* PbNi₂F₆ [P3̄1m]: HSE06 calculated energy gap 5.7 eV
* Zr₆NbMoC₈ [C2/m], neutral missing zirconium atom (site 2 of 3), 48-atom supercell, elemental reference states: r2SCAN+SOC (remark: doubtful: it includes the strain energy of another functional's geometry) defect formation energy 9.1 eV
* Hg₂P₃Cl [C2/c], bromine dopant on a chlorine site, optimal growth conditions for forming the defect: r2SCAN with HSE06 band edges E_f(q = 0, EF = E_VBM) 0.02 eV
* LaB₂C [R3̄m]: HSE06 average DOS within approximately ±0.4 eV of the Fermi level 0.230 states/eV per atom
* Rb2O2 [Immm], (011) surface, ending in Rb over O, from the bulk band edges: r²SCAN (remark: The ionisation energy lies outside the usual range, so it may be wrong) surface EA -0.6 eV
* Hf₃Au₄Ge₂ [P6̄2m]: r²SCAN average imaginary part of the interband relative permittivity (800–2500 nm) 21
* HfO₂-Al₂O₃-ZrO₂-SiO₂ glass (17.4 mol% ZrO₂, 8.7 mol% Al₂O₃ and 8.7 mol% SiO₂, balance HfO₂): r2SCAN+rVV10 (remark: a learned potential made the glass; this method failed its lab check; its conductivities tend to be low) κAF(300 K) 0.842 W m-1 K-1, Dth at 300 K 0.336 mm²/s
* Er2Au [Pnma]: r²SCAN ρ_calc 11.73 g/cm³, formation energy with respect to competing phases -57 meV atom⁻¹, electronic DOS g(EF) 0.79 per eV per atom
* Fe2B [I4/mcm], at 3 GPa: MVS average DOS within approximately ±0.2 eV of the Fermi level 0.467 states/eV per atom, near-EF spin polarization -56.41 %, highest spin moment of any atom 2.422 Bohr magnetons; vs experiment: Fe2B (tetragonal CuAl2-type, I4/mcm) at ambient pressure: ordered moment 1.9 μB (for Fe)
* TiNb4C4 [I4/m]: r²SCAN incompressibility 233 GPa
* BaB₄S₇ [Pmn2₁]: r²SCAN density of states effective mass for electrons 1.2 m_e, Nc at 300 K 3.2e+19 cm^-3, ΔE to next CB 0.19 eV, hole effective mass 1.5 m_e, valence-band density-of-states effective mass 2.4 m_e, valence-band effective DOS at 300 K 9.3e+19 cm^-3
* SrLa2Pt [R-3m]: r²SCAN imaginary part of the interband dielectric function at 3 eV 3.6, imaginary part of the interband dielectric function at 5 eV 4.9